DFT results

Calculations on Li5Sr (space group P6/mmm) with PBEsol with the coupling to phonons yield a γ of 12.09 mJ/(mol K²). With HSE06, we obtain for LiCl (space group P63mc) a computed Eg (direct) of 7.42 eV. As measured, LiCl (NaCl structure, Fm-3m) has a band gap of 9.4 eV. With HSE06, we obtain for tetragonal Cs4PtCl2 (space group I4/mmm) a computed energy gap of 2.6 eV. Calculations on TaB2 (space group P63/mmc) with r²SCAN yield a shear modulus μ of 243 GPa and a Young's modulus of elasticity of 573 GPa. When TaB2 (P6/mmm) is measured, the shear modulus is 228 GPa (powder) and the Young's modulus is 551 GPa. Calculations on T2-MgAl2C2 (-1.6% equibiaxial strain in (11-20)) with PBEsol yield a unit-cell parameter a of 3.340 Å, a lattice constant c of 5.680 Å, a mass density of 3.060 g/cm³, a ⟨dNN⟩ of 2.078 Å, a shortest bond length from C to its first coordination sphere of 1.989 Å and a d_max from C to its first coordination shell of 2.176 Å. As measured, unstrained MgAl2C2 (P-3m1) has a = 3.377, c = 5.807 Å (single crystal, single-crystal X-ray diffraction). Calculations on bcc elemental barium with optB86b-vdW yield an electronic DOS in a window of about ±0.2 eV centered on the Fermi energy of 1.239 states/eV per atom and a Fermi-surface average of vF of 4.025 10⁵ m/s. Calculations on orthorhombic Pb2HfSnO6 (space group Amm2) with PBEsol yield a cell volume per atom of 14 Å3/atom. Calculations on antiperovskite K3OCl with PBE yield a mass density of 1.97 g/cm³, a formation energy with respect to competing phases of 17 meV atom⁻¹ and a cohesion energy of 2.82 eV/atom. With PBEsol+DMFT at 600 K with a fixed double counting, paramagnetic, we obtain for hexagonal Li2Fe3Ni9P7 (space group P-6) (double counting: fixed, kelvin: 600) a charge gap of the paramagnetic DMFT solution of 0.0 eV, a mass renormalisation factor within DMFT of 1.8, an electronic specific heat coefficient γ per formula unit from dynamical mean-field theory of 65.8 mJ/(mol K²), a largest persistent on-site moment along one axis in the paramagnetic DMFT solution of 0.9 μB and a largest single-axis instantaneous local moment from dynamical mean-field theory of 1.93 μB. Calculations on In4SiS4 (space group Cc) with HSE06 yield a computed energy gap of 1.2 eV. Calculations on Cs3SrCa2Bi3 (space group Pmmn) with HSE06 yield a computed energy gap of 1.6 eV. With r²SCAN, we obtain for tetragonal Mn2Rh4PbGe (space group P4/nmm) a net magnetic moment μ of 1.1 μB/atom. Calculations on tetragonal Zr2NbIn (space group P4/mmm) with r²SCAN yield a mass density of 7.60 g/cm³ and a density of states at the Fermi energy of 0.873 per eV per atom. With r²SCAN, we obtain for trigonal Ga3AlSe4 (space group P3m1) a computed Kane parameter Ep for the transition across the lowest direct bandgap of 3.09 eV and a computed absorption onset offset E_onset − Eg of 0.66 eV. With r2SCAN, of the electrons alone, at long wavelengths, we obtain for cubic tripotassium hexafluoroaluminate (K3AlF6) (space group Fm-3m) a real part of the refractive index of 1.380 and a refractive index anisotropy (Δn) of 0.000. Experimentally, K3AlF6 (I41/a) has a refractive index of 1.377 (at 589 nm). Calculations on monoclinic Cs2Sn2S5 (space group C2) with r2SCAN+rVV10 yield a computed energy gap of 2.3 eV.